Computed values

Q: What does r²SCAN give for CoNi4H (#10)?
A: The bulk modulus is 215 GPa.

Q: What does RPBE give for half-Heusler TiNiSn (F-43m)?
A: The bulk modulus is 116 GPa.
In experiments on it, the bulk modulus is 124.9 GPa.

Task: estimate the PBEsol result for Sr2PtGe (#38).
Answer: bulk modulus 45 GPa

Q: What does r2SCAN+U give for Ba2YWO6 (#84)?
A: The bulk modulus is 144 GPa.

Q: What does r²SCAN give for Y4PdAu3 (Pmm2)?
A: The bulk modulus is 89 GPa.

Task: estimate the r²SCAN result for ScHfSnC (#186).
Answer: bulk modulus 122 GPa

Task: estimate the r²SCAN result for Ag3(PF6)Cl2 (#12).
Answer: bulk modulus 21 GPa

Q: What does r2SCAN+rVV10 give for C18H24N6O6S2 (#2)?
A: The bulk modulus is 17 GPa.

Q: What does r2SCAN+rVV10 give for C6H3Li2N3O7 (#4)?
A: The bulk modulus is 20 GPa.

Task: estimate the r²SCAN result for YMn6Ge6 (P6/mmm).
Answer: bulk modulus 133 GPa

Task: estimate the HSE06 result for CsPH (P1).
Answer: bulk modulus 9 GPa

Task: estimate the r2SCAN+rVV10 result for KAuTe (#194).
Answer: bulk modulus 34 GPa

Task: estimate the r²SCAN result for Zn2SiO4 (I-42m).
Answer: bulk modulus 113 GPa

Q: What does r²SCAN give for Ti8Nb6Al (#148)?
A: The bulk modulus is 124 GPa.

Q: What does r²SCAN give for Y2AlSi (Amm2)?
A: The bulk modulus is 79 GPa.

Q: What does r²SCAN give for NaAl5Ti2O12 (#55)?
A: The bulk modulus is 174 GPa.

Q: What does PET-MAD-S 1.6+D3(BJ) (machine-learned potential) give for RaSnF6 (#148)?
A: The bulk modulus is 46 GPa.

Q: What does r2SCAN+rVV10 give for Y8Si3Te3S (#166)?
A: The bulk modulus is 65 GPa.

Q: What does PBEsol give for YSc3In2N6 (#156)?
A: The bulk modulus is 193 GPa.

Q: What does r2SCAN+rVV10 give for InBi (P63mc)?
A: The bulk modulus is 38 GPa.

Task: estimate the HSEsol result for GdFeO3-type YTiO3.
Answer: bulk modulus 204 GPa
Experiment gives it a bulk modulus of 163 GPa (orthorhombic perovskite (GdFeO3 type), 295 K, synchrotron powder XRD in diamond-anvil cell).

Q: What does PET-OMat-S+D3(BJ) (machine-learned potential) give for SbAlBr6 (C2/m)?
A: The bulk modulus is 8 GPa.

Q: What does r²SCAN give for InAsO4 (#141)?
A: The bulk modulus is 152 GPa.

Task: estimate the r²SCAN result for HfGe2O6 (#15).
Answer: bulk modulus 90 GPa